Calculated properties

hexagonal CrOs3 (space group P6_3/mmc, #194) by r²SCAN → bulk elastic modulus 388 GPa
rhombohedral K2NaAu3Bi2 (space group R3m, #160) by HSE06 → calculated min. direct gap 0.75 eV
hexagonal Ti3ZrN4 (space group P-6m2, #187) by LDA (remark: doubtful: it includes the strain energy of another functional's geometry) → formation energy per atom -2.28 eV atom⁻¹
rhombohedral CaCN2 (calcium cyanamide) (space group R-3m, #166), at the lattice parameters of CdCN2 by optB88-vdW (remark: without LO-TO splitting) → highest Γ-point phonon frequency 2040 cm^-1; vs measured: unstrained CaCN2 (R-3m): highest zone-centre phonon 2031 cm⁻¹ (powder, IR absorption)